We ran DFT (PBEsol) on Cu2HgGeTe3Se (Cm) and found that its density of states N(E) averaged over approximately E<sub>F</sub> ± 0.4 eV is 0.150 states/eV per atom and its highest Gamma-point phonon wavenumber of the calculated cell is 232.9 cm-1.

We ran r2SCAN meta-GGA on Ta5Nb2W5 (C2/m) and found that its resistivity–mean free path product along the worst axis is 9.27 ×10⁻¹⁶ Ω m².

When Sn substituting for Ga in NbCr4Ga (F-43m) (1 in 4) is calculated with optB88-vdW (remark: doubtful: it includes the strain energy of another functional's geometry), the energy of substitution is 0.4 eV.

We ran DFT (PBEsol) on a substitutional Ni impurity at the Al site (Ni<sub>Al</sub>) (site 2 of 7) in monoclinic MoAl<sub>4</sub> (#8) (1 in 24) and found that its lattice parameter a is 5.224 Å, its b lattice parameter is 17.64 Å, its lattice constant c is 5.150 Å, its avg. dopant–NN distance (13 neighbors) is 2.852 Å and its change in average atomic volume is -1.174 %.

When triclinic Ti<sub>3</sub>Nb<sub>3</sub>W<sub>2</sub>O<sub>16</sub> (#2) is calculated with rev-vdW-DF2, the magnetization M is 0.0 μB per atom.

We ran DD-RSH-CAM on triclinic C<sub>13</sub>H<sub>16</sub>Ru (#2) (at 6 GPa) and found that its calculated direct band gap is 5.361 eV.

We ran rev-vdW-DF2 on Po3P2 (R-3m) and found that its mean atomic volume is 28 Å^3/atom.

We ran r2SCAN meta-GGA on a hexagonal BaAg<sub>2</sub>(10-10) slab (#191) (Ag-terminated, with Ba beneath) and found that its displacement of surface silver atoms away from the middle of the slab is -0.07 Å.

When trigonal NbPt<sub>4</sub>S<sub>6</sub>Se<sub>4</sub> (#156) (+2.4% uniaxial strain along [11-20], other dimensions held) is calculated with PBEsol+DMFT, the long-time d-shell moment in the paramagnet (maximum over sites) is 0.277 μB, the largest instantaneous d-shell moment m<sub>inst</sub> is 1.708 μB and the quasiparticle mass renormalization is 1.188.

We ran r²SCAN+U on rhombohedral CaPu(BO<sub>3</sub>)<sub>2</sub> (#148) and found that its mean atomic volume is 12 Å^3/atom.

We ran r2SCAN meta-GGA on hexagonal Re<sub>3</sub>Pd (#194) and found that its mean Bader effective charge Q<sub>B</sub> of Re is 0.19 e and its mean Bader effective charge Q<sub>B</sub> of Pd is -0.58 e.

Experiment gives unstrained GaP (F-43m) a volume of 20.24 Å³/atom (diffraction). We ran PET-OMat-S (machine-learned potential) on 2H-GaP (-0.75% biaxial strain in the (10-10) plane) and found that its mean atomic volume is 21 Å^3/atom.

We ran r²SCAN+SOC on hexagonal Hf<sub>2</sub>MnCo<sub>3</sub> (#194) and found that its magnetic polarization J (spin only) is 0.69 T.

When trigonal SrTaAsO<sub>6</sub> (#149) is calculated with r2SCAN meta-GGA, the Kurtz–Perry effective second-harmonic generation coefficient d<sub>KP</sub> is 1.31 pm/V, the max. d<sub>SHG</sub> (all polarizations parallel) is 1.89 pm/V and the Miller's rule coefficient Δ is 0.073 pm/V.

We ran r2SCAN meta-GGA on a tetragonal Zr<sub>2</sub>Zn<sub>2</sub>In(201) slab (#127) and found that its E<sub>surf</sub> is 1.6 J/m2.

We ran r2SCAN meta-GGA on LaYPt2 (Amm2) (-0.8% biaxial strain in the (001) plane) and found that its lattice parameter a is 4.487 Å, its b lattice parameter is 3.847 Å, its lattice constant c is 10.90 Å, its mass per unit volume is 10.91 g/cm3, its average distance from each atom to its closest neighbor is 2.968 Å and its min. Y–1NN distance is 2.996 Å.

We ran r²SCAN+rVV10 on ZrB<sub>2</sub>(11-20)/FeNi<sub>3</sub>(100) and found that its work of separation W<sub>sep</sub> is 4.49 J/m2, its shortest interatomic distance across the interface is 2.05 Å and its contact potential difference V<sub>CPD</sub> is -0.870 eV.

When MgInAlTe4 (I-4) (at 300 K) is calculated with r²SCAN+rVV10, the 50% quantile of the κ<sub>L</sub>-weighted phonon frequency distribution is 29 cm-1 and the 90% quantile of the κ<sub>L</sub>-weighted phonon frequency distribution is 67 cm-1.

When tetragonal Sr<sub>2</sub>Fe<sub>2</sub>OS<sub>2</sub>F<sub>2</sub> (#139) is calculated with r2SCAN meta-GGA, the energy separation to the next valence band of the same spin is 0.17 eV.

When Sc4Ti3SnO14 (R-3m) is calculated with r2SCAN meta-GGA, the mass per unit volume is 4.59 g/cm3 and the atomization energy per atom is 6.60 eV atom⁻¹.

When orthorhombic Mo<sub>3</sub>CAs (#63) (+1% biaxial strain in the (001) plane) is calculated with HSE06 hybrid DFT, the density of states N(E) averaged over approximately E<sub>F</sub> ± 0.2 eV is 0.570 states/eV per atom, the strain energy is 3.415 meV atom⁻¹ and the mean in-plane normal stress in the tension-positive convention is 3.888 GPa.

When a substitutional C impurity at the Sb site (C<sub>Sb</sub>) in cubic Y<sub>3</sub>Cu<sub>3</sub>Sb<sub>4</sub> (#220) (in the growth that favours it most) is calculated with r²SCAN with HSE06 band edges, the energy of formation for net charge +1 with the electron chemical potential at the VBM is 4.64 eV, the energy of formation for net charge 0 with the electron chemical potential at the VBM is 4.62 eV and the energy of formation for net charge -1 with the electron chemical potential at the VBM is 4.79 eV.

When cubic Mg<sub>4</sub>La<sub>4</sub>CdHg<sub>3</sub>In<sub>4</sub> (#215) (on the lattice of Mg4La4Zn3CdIn4) is calculated with DFT (PBEsol), the VRH Poisson's ratio is 0.380, the polycrystalline P-wave velocity is 3.428 km/s, the transverse elastic wave velocity in the polycrystal is 1.510 km/s and the Debye temperature Θ<sub>D</sub> from the average sound velocity is 175.8 K.

We ran dielectric-dependent PBE0 on an a-Tb<sub>0.7</sub>B<sub>0.3</sub>O<sub>1.5</sub>/GaN gate stack (remark: a learned potential made the glass; 4f levels left out) and found that its calculated insulator band gap is 6.337 eV.